ordered Cs0.5K0.5InPb (space group P4mm) (strained +1.12% in shear between [100] and [001]) was studied in r²SCAN, where its lowest zone-center optical phonon frequency (negative if imaginary) equals 25.21 1/cm.
HfCuIn (space group P63mc) was studied in SevenNet-l3i5 (machine-learned potential) (remark: doubtful: it relaxed to a cell whose proportions differ from the given one's by over 8%), where its lowest zone-center optical phonon frequency (negative if imaginary) equals 79.24 1/cm.
Within r²SCAN, ZnCu2GeTeSe3 (space group Cm) is found to have a lowest zone-center optical phonon frequency (negative if imaginary) of 59.97 1/cm.
A sheet of HfS2 was studied in r²SCAN, where its lowest zone-center optical phonon frequency (negative if imaginary) equals 155.1 1/cm.
Within PET-OMat-S (machine-learned potential), YRu3AlSb (space group P-6m2) is found to have a lowest zone-center optical phonon frequency (negative if imaginary) of -59.07 1/cm.
Within rev-vdW-DF2, 2H-WS2 (space group P63/mmc) (at 6 GPa) is found to have a lowest zone-center optical phonon frequency (negative if imaginary) of 41.37 1/cm, a mean κ_lat (T = 300 K) of 131.6 W/m·K, a 300 K lattice thermal conductivity (LTC) transverse to the c axis of 190.1 W/m·K, a κph ∥ c at 300 K of 14.59 W/m·K and an isotopically pure lattice thermal conductivity κ_pure at 300 K, averaged over x, y and z of 190.5 W/m·K. As measured, WS2 (P63/mmc) at ambient pressure has a thermal conductivity of 53 W/(m K) (bilayer), a thermal conductivity of 124 W/(m K) (in the basal plane, 295 K) and a thermal conductivity of 2.9 W/(m K) (along c, 295 K, frequency-domain thermoreflectance).
FeCo4Ge (space group C2/m) was studied in SevenNet-l3i5 (machine-learned potential), where its lowest zone-center optical phonon frequency (negative if imaginary) equals 94.36 1/cm.
BaTa2O6 (space group P-31m) was studied in r²SCAN, where its lowest zone-center optical phonon frequency (negative if imaginary) equals 19.28 1/cm, its direction-averaged optical dielectric constant equals 3.700, its orientationally averaged refractive index in the long-wavelength limit equals 1.924 and its optical birefringence (extraordinary minus ordinary) equals -0.241.
Within PET-OMat-S (machine-learned potential), TaW2CN2 (space group C2) (under an applied pressure of 5 GPa) is found to have a lowest zone-center optical phonon frequency (negative if imaginary) of 199.7 1/cm.
LaNiP (space group I41md) (on the lattice of LaNiAs) was studied in MACE-MPA-0 (machine-learned potential), where its lowest zone-center optical phonon frequency (negative if imaginary) equals 71.03 1/cm.
Within HSE06+D3, tellurium disulfide (space group R-3m) (-2% (0001) biaxial strain) is found to have a lowest zone-center optical phonon frequency (negative if imaginary) of -53.02 1/cm.
Within PBEsol, ordered Hf0.5Ti0.5O2 (space group C2/m) is found to have a lowest zone-center optical phonon frequency (negative if imaginary) of 35.37 1/cm.
Within BEEF-vdW, Cu3Au-type Pt3Sn is found to have a lowest zone-center optical phonon frequency (negative if imaginary) of 82.21 1/cm.
ScRh2PtB (space group P4/mmm) (lattice parameters set to ScRh2NiB values) was studied in r²SCAN, where its lowest zone-center optical phonon frequency (negative if imaginary) equals -63.83 1/cm.
Within SevenNet-l3i5 (machine-learned potential), CaPt2SiGe (space group I4mm) is found to have a lowest zone-center optical phonon frequency (negative if imaginary) of 46.88 1/cm.
ordered CuGaSe0.5Te1.5 (space group C2) (-1.2% (001) biaxial strain) was studied in PET-OMat-S (machine-learned potential), where its lowest zone-center optical phonon frequency (negative if imaginary) equals 51.38 1/cm.
Within PBEsol, BaCd2O3 (space group P-3m1) is found to have a lowest zone-center optical phonon frequency (negative if imaginary) of 65.25 1/cm and a κph ∥ c at 300 K of 2.675 W/m·K.
TiTaCu2Ge4 (space group P4mm) was studied in PBEsol, where its lowest zone-center optical phonon frequency (negative if imaginary) equals 101.1 1/cm, its basal-plane resistivity due to electron-phonon scattering at 300 K equals 12.86 μΩ-cm, its c-axis ρe-ph at 300 K equals 49.22 μΩ-cm, its electron-phonon coupling constant λ equals 0.143 and its 300 K electron mean free path equals 18.20 nm.
Sc2RuCo3 (space group R-3m) was studied in MACE-MPA-0 (machine-learned potential), where its lowest zone-center optical phonon frequency (negative if imaginary) equals 97.82 1/cm.
Within HSE12s, BaLa2Pt (space group R3m) is found to have a lowest zone-center optical phonon frequency (negative if imaginary) of 26.82 1/cm.
Within r²SCAN, ordered In0.6Ga0.2Al0.2Sb (space group Cm) (remark: doubtful) is found to have a lowest zone-center optical phonon frequency (negative if imaginary) of 39.73 1/cm.
Within PET-OMAD-S (machine-learned potential), Ba2PtCu (space group P21/m) is found to have a lowest zone-center optical phonon frequency (negative if imaginary) of 37.60 1/cm.
Within BEEF-vdW, Co2PtNiAl2 (space group P4mm) is found to have a lowest zone-center optical phonon frequency (negative if imaginary) of 105.6 1/cm.
Within PBEsol, In3C2 (space group R-3m) is found to have a lowest zone-center optical phonon frequency (negative if imaginary) of 59.73 1/cm.